Formula, Space group, Case, measured, Functional, Remark, Result
"TiSi2/Si(100), with Sb segregation", -, -, -, r²SCAN, -, interfacial energy per unit area (γ_int) 1.57 J m-2
amorphous Zr0.7Cu0.3, -, -, -, r²SCAN, a learned potential made the glass; this method failed its lab check, thermal conductivity at 600 K 9.97 W/m-K
Sn(110) (I41/amd) on top of Ba2NF(10-14) (R-3m), -, -, -, r2SCAN+rVV10, this method failed a lab check: work of separation, ideal work of separation 1.13 J m-2
Ge4As2Te7, R-3m, -, -, r2SCAN+rVV10 shifted to the HSE06 gap, -, long-wavelength refractive index 8.09; optical permittivity ε_opt 65.4; 589 nm refractive index 4.09; optical birefringence (λ → ∞) 0.735; birefringence value (Δn) at λ = 589 nm 0.254; direct optical absorption onset E_onset at 1 μm⁻¹ 0.46 eV
Nb3In, Pm-3n, -1% biaxial strain in the (001) plane, unstrained Nb3In (Pm-3n): volume = 18.64 Å³/atom (diffraction), GGA-PBEsol, -, cell volume per atom 18 A^3/atom
CuHf10Sb5, "I422, tetragonal", -, -, r²SCAN, -, Hf 5d contribution to N(EF) in states per eV per Hf atom 0.65; Cu 3d contribution to N(EF) in states per eV per Cu atom 0.12; Sb 5s contribution to N(EF) in states per eV per Sb atom 0.010; Sb 5p contribution to N(EF) in states per eV per Sb atom 0.079
Au2Ag3Pt2, "C2/m, monoclinic", -, -, r²SCAN, -, electronic density of states at the Fermi level N(EF) 0.28 per eV per atom
NiRuMoW, "Pmm2, orthorhombic", -0.8% uniaxial strain along [010], -, rSCAN, -, calculated Eg 0.0 eV